First-principles data

r²SCAN run on Mn4Sc2Si5 (Ibam) finished: energy above hull = 0.0 meV/atom, cohesive energy = 4.58 eV/atom, states at Fermi level = 0.34 per eV per atom, unenhanced Sommerfeld coefficient = 8.7 mJ/(mol K²), density = 4.89 g/cm³
PET-OMAD-S (machine-learned potential) run on RbTlO2 (R-3m) finished: lowest optical phonon at the zone centre (negative if imaginary) = 71.11 cm⁻¹, mean linear thermal expansion coefficient at 300 K = 16.00 10⁻⁶/K, thermal expansion coefficient across the c axis at 300 K = 16.10 10⁻⁶/K, thermal expansion coefficient along the c axis at 300 K = 15.80 10⁻⁶/K, mean Grüneisen parameter at 300 K = 1.671, heat capacity at constant pressure at 300 K = 92.32 J/(mol K)
r²SCAN run on Sn6Ni6Y (Immm) finished: energy above hull = 78 meV/atom, cohesive energy = 4.23 eV/atom, states at Fermi level = 0.38 per eV per atom, unenhanced Sommerfeld coefficient = 11.7 mJ/(mol K²), density = 8.88 g/cm³, formation energy with spin-orbit coupling = -0.260 eV/atom
r2SCAN+rVV10 run on MgV2O2F8 (C2/m) finished: isochoric heat capacity (50 K) = 47 J/(mol K), isochoric heat capacity (100 K) = 116 J/(mol K), isochoric heat capacity (200 K) = 205 J/(mol K), isochoric heat capacity (298 K) = 250 J/(mol K), isochoric heat capacity (600 K) = 299 J/(mol K), isochoric heat capacity (1000 K) = 315 J/(mol K)
PET-MAD, harmonic, at constant volume, on a structure that the potential relaxed and DFT didn't run on WY3N5 (Pnma) finished: harmonic heat capacity at 298 K by a learned potential = 175.5 J/(mol K)
r²SCAN run on AuAgBa (P-6m2) finished: energy above hull = 0.0 meV/atom, cohesive energy = 3.36 eV/atom, states at Fermi level = 0.30 per eV per atom, unenhanced Sommerfeld coefficient = 2.16 mJ/(mol K²), density = 8.46 g/cm³, formation energy with spin-orbit coupling = -0.573 eV/atom
r²SCAN run on LaIrGa2 (P21/m) finished: energy above hull = 44 meV/atom, cohesive energy = 4.97 eV/atom, states at Fermi level = 0.59 per eV per atom, unenhanced Sommerfeld coefficient = 5.56 mJ/(mol K²), density = 9.63 g/cm³, formation energy with spin-orbit coupling = -0.785 eV/atom
r²SCAN run on Al16Ni3Hf4 (P4/mmm) finished: energy above hull = 101 meV/atom, cohesive energy = 4.62 eV/atom, states at Fermi level = 0.39 per eV per atom, unenhanced Sommerfeld coefficient = 20.9 mJ/(mol K²), density = 5.96 g/cm³, formation energy with spin-orbit coupling = -0.407 eV/atom
r²SCAN run on Ti5Sb8 (I4_122) finished: energy above hull = 19 meV/atom, cohesive energy = 3.81 eV/atom, states at Fermi level = 0.45 per eV per atom, unenhanced Sommerfeld coefficient = 13.8 mJ/(mol K²), density = 7.21 g/cm³, formation energy with spin-orbit coupling = -0.442 eV/atom
PBEsol+DMFT run on Co2ZrSr (P4/mmm), with the lattice vectors of CaZrCo2 finished: electronic heat capacity coefficient γ = 13.412 mJ/(mol K²)
r2SCAN, quasi-harmonic to first order, at constant pressure, with the electrons' part, if any run on Cs2HgPdF6 (Fm-3m) finished: heat capacity at constant pressure at 300 K by r2SCAN = 237 J/(mol K)
r²SCAN run on ZnGeN2 (I-42d) finished: volume at 300 K = 11.42 Å³/atom, density at 300 K = 6.03 g/cm³, static bulk modulus = 187 GPa, bulk modulus at 0 K = 182 GPa, bulk modulus at 300 K = 181 GPa, heat capacity at constant pressure at 300 K = 71.2 J/(mol K); vs experiment: ZnGeN2 (Pna21): volume 11.40 Å³/atom (diffraction)
r2SCAN+U, harmonic, at constant volume run on V2TiO7 (P1) finished: harmonic heat capacity at 298 K by r2SCAN+U = 181 J/(mol K)
r²SCAN run on Bi-doped Cu5Sn4 (Bi on 6/12 Sn sites) (remark: it fails the test of stability) finished: volume change on forming from the elements = -9.23 %, heat of formation = 0.0751 eV/atom, energy above competing phases = 0.098 eV/atom
r²SCAN run on In2IrLa8 (C2/m) finished: energy above hull = 30 meV/atom, cohesive energy = 4.39 eV/atom, states at Fermi level = 0.95 per eV per atom, unenhanced Sommerfeld coefficient = 24.5 mJ/(mol K²), density = 7.28 g/cm³, formation energy with spin-orbit coupling = -0.449 eV/atom
r2SCAN+rVV10 run on Ba2AgAlS4 (P21/c) finished: vibrational entropy (50 K) = 44.0 J/(mol K), vibrational entropy (100 K) = 112.0 J/(mol K), vibrational entropy (200 K) = 214.4 J/(mol K), vibrational entropy (298 K) = 284.8 J/(mol K), vibrational entropy (600 K) = 417.6 J/(mol K), vibrational entropy (1000 K) = 517.6 J/(mol K)
r²SCAN run on YBC (C2/m) finished: energy above hull = 26 meV/atom, cohesive energy = 6.56 eV/atom, states at Fermi level = 0.21 per eV per atom, unenhanced Sommerfeld coefficient = 1.47 mJ/(mol K²), density = 4.39 g/cm³
r²SCAN run on AlB2-type TiB2 (P6/mmm) finished: mean linear thermal expansion coefficient at 300 K = 4.810 10⁻⁶/K, mean Grüneisen parameter at 300 K = 1.312, heat capacity at constant pressure at 300 K = 43.92 J/(mol K), entropy at 298.15 K = 27.588 J/(mol K); vs experiment: linear thermal expansion coefficient 8 10⁻⁶/K, heat capacity 42.9 J/(mol K) (polycrystal, 296 K, purity > 98%), standard entropy 28.5 J/(mol K) (hexagonal, 298 K)
PBEsol+DMFT run on FeNbAs (P-62m) (remark: not the ground state) finished: electronic heat capacity coefficient γ = 21.396 mJ/(mol K²)
PBEsol+DMFT run on CoIr4Ru4, slab cut parallel to the (100) plane, film thickness ~8 Å, plane indexed on the ordered lattice, Pt replacing the outermost Ir atoms finished: electronic heat capacity coefficient γ = 39.555 mJ/(mol K²)
PBEsol+DMFT run on Al4Mn2Sc (I4/mmm) finished: electronic heat capacity coefficient γ = 39.137 mJ/(mol K²)
r²SCAN run on Ca8RuAg2 (Cm) finished: energy above hull = 92 meV/atom, cohesive energy = 2.65 eV/atom, states at Fermi level = 0.64 per eV per atom, unenhanced Sommerfeld coefficient = 16.7 mJ/(mol K²), density = 2.96 g/cm³
r2SCAN, harmonic, at constant volume run on Nb3HfC4 (Pm-3m) finished: harmonic heat capacity at 298 K by r2SCAN = 148.8 J/(mol K)
r2SCAN+rVV10 run on Cd2K2OSe2 (C2/m) finished: isochoric heat capacity (50 K) = 74.2 J/(mol K), isochoric heat capacity (100 K) = 128.8 J/(mol K), isochoric heat capacity (200 K) = 157.5 J/(mol K), isochoric heat capacity (298 K) = 165.2 J/(mol K), isochoric heat capacity (600 K) = 172.2 J/(mol K), isochoric heat capacity (1000 K) = 173.6 J/(mol K)